DFT results

We ran r²SCAN+SOC on Hg5Te4Se (R3m, #160) (remark: The undoped crystal's own electrons and holes change the coefficient by 10 μV/K or more up to 10¹⁹ per cm³ at 300 K, up to 10²⁰ at 600 K and up to 10²⁰ at 900 K, and the second set's often at heavier doping and lower temperature too. Those values, of which some even have their sign reversed, hang on the overlap, and on giving electrons and holes the same relaxation time. r2SCAN can close a real gap. HSE06 gives these bands no gap) and found that its σ/τ at zero doping and T = 300 K is 0.83 ×10¹⁸ per Ω m s, its σ/τ at zero doping and T = 600 K is 2.2 ×10¹⁸ per Ω m s and its σ/τ at zero doping and T = 900 K is 3.8 ×10¹⁸ per Ω m s. When Y5CuAg4 (P4/mmm, #123) is calculated with r²SCAN, the Bader partial charge averaged over Y sites is 1.57 e, the Bader partial charge averaged over Cu sites is -1.58 e and the Bader partial charge averaged over Ag sites is -1.57 e. When CoRhAs (Pnma, #62) is calculated with r²SCAN+SOC, the Co orbital moment for magnetization along the a axis is 0.027 Bohr magnetons and the Rh orbital moment for magnetization along the a axis is 0.004 Bohr magnetons. We ran r²SCAN, averaged at 300 K, over all directions on Ag7PS6 (P213) and found that its mean hole effective mass mh* is 4.89 m₀. When a sheet of Sb2S3 (P-1) (1 layer) is calculated with r²SCAN+D3(BJ), the surface ionisation energy is 5.74 eV. When an In0.1875Ga0.8125Sb/In0.25Al0.75Sb heterostructure, pseudomorphic on InAs0.875Sb0.125(001) is calculated with HSE06+SOC, the barrier height for electrons going from In0.1875Ga0.8125Sb to In0.25Al0.75Sb is 0.605 eV, the barrier height for holes going from In0.1875Ga0.8125Sb to In0.25Al0.75Sb is 0.303 eV, the calculated Eg(In0.1875Ga0.8125Sb) is 0.404 eV and the calculated Eg(In0.25Al0.75Sb) is 1.31 eV. We ran r²SCAN on Ti3VRu2 (P4/mmm, #123) and found that its bulk modulus B is 177 GPa. When YAu6Zn6 (Immm, #71) is calculated with r²SCAN, the volume per atom is 16.7 Å3/atom. We ran r²SCAN on SiO2 (P2_1/c, #14) and found that its volume per atom is 16.1 Å3/atom. Measurements on SiO2 (P3221) find a volume of 12.54 Å³/atom (diffraction). We ran r²SCAN on La3Rh2Zn (P4/mmm) and found that its free-carrier plasma frequency is 3.50 eV, its RMS Fermi velocity is 4.39 ×10⁵ m/s, its ρλ is 19.1 ×10⁻¹⁶ Ω m², its smallest principal plasma frequency is 2.65 eV, its ħω_p (max) is 3.85 eV and its resistivity scaling figure of merit ρλ for the best axis is 15.9 ×10⁻¹⁶ Ω m². When CuAg12Au3 (P4/mmm, #123) is calculated with r²SCAN, the ε″ (interband, 0.5 eV) is 53, the ε″ (interband, 0.75 eV) is 19, the ε″ (interband, 1 eV) is 5.8, the ε″ (interband, 1.25 eV) is 2.6, the ε″ (interband, 1.5 eV) is 1.5 and the ε″ (interband, 2 eV) is 0.64. We ran r²SCAN on HfCuGe (P6_3/mmc, #194) and found that its free-carrier plasma frequency is 4.32 eV, its RMS Fermi velocity is 5.96 ×10⁵ m/s, its ρλ is 15.9 ×10⁻¹⁶ Ω m², its smallest principal plasma frequency is 3.59 eV, its ħω_p (max) is 5.49 eV and its resistivity scaling figure of merit ρλ for the best axis is 10.4 ×10⁻¹⁶ Ω m². When CaFe2AmO6 (P2_1, #4) is calculated with r²SCAN+U shifted to the HSE06 gap, the RI at 589 nm (along b) is 2.52, the refractive index along the a axis at 589 nm is 2.65 and the nc(589 nm) is 2.67. When a BiRh2AsTe2(10-1) slab (P2_1, #4) is calculated with r²SCAN+rVV10, the surface formation energy is 1.11 J/m^2. We ran r²SCAN+rVV10 on Cs2ZrSe3 (Cmcm, #63) and found that its Cs-projected mean phonon frequency is 54 cm-1, its Zr-projected mean phonon frequency is 183 cm-1 and its Se-projected mean phonon frequency is 122 cm-1. When CaLa3Se4 (Pm-3m) is calculated with r²SCAN+rVV10, the Fermi-level density of states is 0.47 per eV per atom. When Zn2MnNpO6 (R-3, #148) is calculated with r²SCAN+U, the energy above hull (E_hull) is 73 meV per atom, the crystal density is 7.18 g/cm3 and the formation energy with SOC is -2.356 eV per atom. We ran r²SCAN on Ba2CaMg3 (P4/mmm, #123) and found that its product of resistivity and electron mean free path along the least favourable axis is 23.7 ×10⁻¹⁶ Ω m². When La2Ir2Te (P6_3/mmc, #194) is calculated with r²SCAN+rVV10, the shear modulus μ is 34.3 GPa, the elastic modulus is 92.0 GPa, the Poisson ratio is 0.34, the crystal density is 9.59 g/cm3, the bulk modulus −V(∂P/∂V) is 93.0 GPa and the universal anisotropy index A^U is 0.50. When HfFeGa (Amm2) is calculated with r²SCAN, the volume per atom is 15.4 Å3/atom. We ran r²SCAN on YHf2Ga9 (P4/mmm) and found that its L* value is 83, its CIELAB a* is 0.00, its yellowness (b*) is -2 and its chroma C* is 2. When Sr2ZnRuO6 (P2_1/c, #14) is calculated with r²SCAN, the product of resistivity and electron mean free path along the least favourable axis is 42.1 ×10⁻¹⁶ Ω m² and the transport spin polarization Pt is 100 %. We ran r²SCAN+rVV10 on SrPa2S6 (P-31m, #162) and found that its mh (∥ ab) is 3.2 m₀ and its m*h,∥c is 1.1 m₀. We ran r²SCAN+U on Ni2InSbO6 (R3, #146) (absolute temperature 300 K) and found that its ω at 50% κph accumulation is 66 cm-1 and its ω at 90% κph accumulation is 128 cm-1.